We ran r2SCANh on Sr4Ce4O11(O2) (space group Pm) and found that its theoretical Eg is 3.62 eV. When BaCu2Se2 (space group P-3m1) is calculated with HSE06 hybrid DFT, the theoretical Eg is 1.61 eV. When BaCu2Se2 (Pnma) is measured, the band gap is 1.8 eV (powder, 295 K, diffuse reflectance). We ran HSE06 hybrid DFT on CeNpN3 (space group Pnma) and found that its theoretical Eg is 0.63 eV. We ran r2SCAN+rVV10 on NiGaSbS4 (space group Pmc2_1) and found that its theoretical Eg is 0.65 eV. We ran PBE0 on Li2O (space group P4_2/mnm) (-1.2% biaxial strain parallel to (110)) and found that its theoretical Eg is 5.88 eV. As measured, unstrained Li2O (Fm-3m) has a band gap of 8.0 eV (single crystal). We ran r2SCAN meta-GGA on La3InHf5Se3S10 (space group C2/m) and found that its theoretical Eg is 0.00 eV. When ordered RuAl0.75In2.25 (space group P1) (+2.4% biaxial strain parallel to (001)) is calculated with HSE06 hybrid DFT, the theoretical Eg is 0.34 eV. When LaSF (space group P6_3/mmc) is calculated with HSE06 hybrid DFT, the theoretical Eg is 2.84 eV. In experiments on LaSF (P4/nmm), the band gap is 2.71 eV (powder, diffuse reflectance). We ran M06-SX on In2AlPAs2 (space group Cm) and found that its theoretical Eg is 1.64 eV. When K2EuF6 (space group Immm) is calculated with HSE06 hybrid DFT, the theoretical Eg is 1.11 eV. When Cs2Pt3Se4 (space group Fmmm) is calculated with GW (G₀W₀@r2SCAN), the theoretical Eg is 2.29 eV. When WS2 (space group P-6m2) (4.5 GPa) is calculated with HSE06+D3, the theoretical Eg is 1.68 eV. Experiment gives WS2 (P-6m2) an optical gap of 2.0 eV (film, 1 layer, photoluminescence).